DFT results

According to r2SCAN+rVV10, hexagonal HfMo3Mn3 in P-6m2 has a volume per atom of 15 A^3/atom.
According to r2SCAN, rhombohedral ZnTe (zinc telluride) in R3m has a volume per atom of 28 A^3/atom. In the lab, ZnTe (F-43m) shows a volume of 28.22 Å³/atom (diffraction).
At the r2SCAN+rVV10 level, MgSeCl6 in R-3 shows a volume per atom of 23 A^3/atom.
At the r2SCAN level, tetragonal HfCuGeP in P4/nmm shows a volume per atom of 15 A^3/atom.
According to r2SCAN, tetragonal Ti2Li in I4/mmm has a volume per atom of 18 A^3/atom.
According to PBEsol+D3, tetragonal calcium dicarbide ([110] axis strained uniaxially by -1.5%) has a volume per atom of 15 A^3/atom. When unstrained CaC2 (P-1) is measured, the volume is 16.32 Å³/atom (diffraction).
At the MACE-MPA-0 (machine-learned potential) level, tetragonal YAlN2 in P4/nmm shows a volume per atom of 12 A^3/atom.
According to PBE, orthorhombic BaSnZr2O6 in Amm2 has a volume per atom of 15 A^3/atom.
According to r2SCAN, monoclinic Ra2AcNbO6 in C2/m has a volume per atom of 17 A^3/atom.
At the LDA level, C49 zirconium disilicide shows a volume per atom of 16 A^3/atom. Measurements on it find a volume of 16.71 Å³/atom (diffraction).
According to r2SCAN, orthorhombic TaNCl in Pmmn has a volume per atom of 18 A^3/atom.
According to r2SCAN, B1 tantalum(IV) carbide (biaxial ε∥ = -0.8%, (001) plane) has a volume per atom of 11 A^3/atom. When unstrained TaC (Fm-3m) is measured, the volume is 11.04 Å³/atom (diffraction).